Computed values

Bi₃SbTe₆, neutral V_Te (site 1 of 6) in a sheet, supercell of 20 atoms by rSCAN → ionization potential 5.00 eV
rhombohedral germanium telluride by DFT-HSE06 → calculated band gap 0.72 eV [measured: band gap = 0.6 eV (distorted rock salt)]
ScAu (space group R-3m, No. 166) by DFT-PBEsol → lattice constant a 4.747 Å, lattice constant c 5.812 Å, density 10.62 g/cm³, mean distance to the nearest neighbour 2.906 Å, mean distance from Au to its 8 nearest neighbours 2.907 Å
ZrOs (space group Pm-3m) by DFT-r2SCAN → density 13.33 g/cm³, energy above competing phases -114 meV/atom, cohesive energy 7.53 eV/atom, states at Fermi level 0.18 per eV per atom
BeAs (space group I4₁/amd, No. 141) by DFT-r2SCAN → volume 16.3 Å³ per atom
TiPdGe (space group P-62m, No. 189) by DFT-PBE → density 7.92 g/cm³, energy above competing phases 27 meV/atom, cohesive energy 4.93 eV/atom, states at Fermi level 0.42 per eV per atom
cubic boron phosphide, +1.6% strain applied along the [001] axis by DFT-r2SCAN → volume 11.8 Å³ per atom [measured: unstrained BP (F-43m): volume = 11.77 Å³/atom (diffraction)]
pyrite FeS2 (space group Pa-3) by DFT-HSE06 → calculated band gap 1.85 eV